Ga2Au6Y [C2/m, monoclinic] by r2SCAN -> mean Bader charge (Y) 1.88 e, mean Bader charge (Au) -0.48 e, mean Bader charge (Ga) 0.50 e
Sc5IrPd4 [P4/mmm] by r2SCAN -> states at the Fermi level per eV per atom of its element (Sc 3d) 0.56, states at the Fermi level per eV per atom of its element (Ir 5d) 0.43, states at the Fermi level per eV per atom of its element (Pd 4d) 0.19
Zr2O [P-3m1, trigonal] by PBEsol -> lowest optical phonon at the zone centre (negative if imaginary) 109.3 cm⁻¹
trifluorosulfonium tetrafluoroborate [Pnma, orthorhombic] by HSE06 -> computed band gap 7.31 eV
KRbS [F-43m, cubic] by r2SCAN -> mean electron effective mass 0.37 electron masses
Pt45Sc13Y6 [R3m, rhombohedral], hydrogen in an interstitial position (H_i) by r2SCAN -> binding energy of one added H atom 1.13 eV, volume that one added H atom takes up 0.7 Å³, change of the cell's net moment with one H atom added -0.80 μB
InZn3Y4 [R-3m, rhombohedral] by r2SCAN -> shear modulus 37 GPa, Young's modulus 94 GPa
AgNa4At5 [R-3m, rhombohedral] by HSE06 -> computed least direct gap 2.58 eV, computed band gap with spin-orbit coupling 1.69 eV, computed least direct gap with spin-orbit coupling 1.69 eV
VPrO3 [P2_1/c, monoclinic] by r2SCAN+U -> energy above hull 0.0 meV/atom, density 6.62 g/cm³, net moment without 4f moments 0.00 μB per formula unit [measured: VPrO3 (perovskite, Pnma): density = 6.759 g/cm³ (from unit-cell volume)]
MgNb35N18 [Cm], (310) surface by r2SCAN -> surface energy 2.78 J/m²
Co12Zr2P7 [P-6, hexagonal] by r2SCAN -> plasma frequency 0.88 eV, rms Fermi velocity 0.96 ×10⁵ m/s, resistivity times mean free path 73.4 ×10⁻¹⁶ Ω m², lowest plasma frequency 0.79 eV, highest plasma frequency 1.02 eV, resistivity times mean free path along best axis 47.0 ×10⁻¹⁶ Ω m²
pyridine iodine monochloride [P-1, triclinic] by r2SCAN+rVV10 shifted to the HSE06 gap -> computed onset above band gap 0.08 eV, onset of direct absorption at 10 per μm 3.97 eV, direct absorption at 589 nm 0.00 per μm, efficiency of an ideal solar cell 0.5 μm thick by direct absorption 11.4 %
SnHfO4 [Pmn2_1, orthorhombic] by r2SCAN -> density 8.10 g/cm³, energy above competing phases 22 meV/atom, cohesive energy 6.31 eV/atom
Al2Zn4Ba3 [C2/m, monoclinic] by r2SCAN (remark: metallic, and in good metals electrons carry most of the heat) -> bulk over shear modulus 2.06, longitudinal sound speed 3.45 km/s, transverse sound speed 1.87 km/s, mean sound speed 2.09 km/s, Debye temperature 205 K, minimum lattice thermal conductivity 0.43 W/(m K)
Cu2CaS2 [P-3m1, trigonal], copper-site cobalt (CoCu) by HSE06 -> transition level above valence band (+1/0) 0.71 eV, transition level below conduction band (+1/0) 1.71 eV
ScMg2SbO6 [R3, rhombohedral] by BEEF-vdW -> volume 11.4 Å³ per atom
Rh2HoB2C [I4/mmm, tetragonal] by r2SCAN -> states at the Fermi level per eV per atom of its element (Ho 5d) 0.24, states at the Fermi level per eV per atom of its element (Rh 4d) 0.52, states at the Fermi level per eV per atom of its element (B 2p) 0.14, states at the Fermi level per eV per atom of its element (C 2p) 0.28
Ga2Pd4Sr3 [C2/m, monoclinic] by r2SCAN -> formation energy -0.72 eV per atom
V3TaC [Pnma, orthorhombic] by r2SCAN -> mean Bader basin volume (Ta) 16.9 Å³, mean Bader basin volume (V) 11.0 Å³, mean Bader basin volume (C) 10.8 Å³
Hg0.1875Cd0.8125Se0.875Te0.125/AlxGa1−xSb (x = 0.8125) on a (110) GaSb substrate by HSE06+SOC (remark: this method failed a lab check: barrier for electrons) -> electron barrier from the first layer into the second 1.381 eV
RhCr2V3 [P4/mmm, tetragonal] by r2SCAN -> permittivity at 633 nm (ε1) 9.3, permittivity at 633 nm (ε2) 32
lanthanum copper oxysulfide [P4/nmm, tetragonal] by PBEsol -> volume 16.2 Å³ per atom [measured: volume = 17.00 Å³/atom (diffraction)]
Au6PdMg2 [C2/m, monoclinic], magnesium-site cadmium (CdMg), 1 in every 8 substituted by r2SCAN -> lattice constant a 12.46 Å, lattice constant b 3.968 Å, lattice constant c 6.569 Å, mean distance from the doped site to its 12 nearest neighbours 2.913 Å, change in volume per atom 0.494 %
AlNb4Te4Se4 [F-43m] by r2SCAN+rVV10 -> effective density of valence states at 300 K 4e+20 per cm³, distance to the next valence band of its spin 0.30 eV, distance to the valence top of the other spin 0.18 eV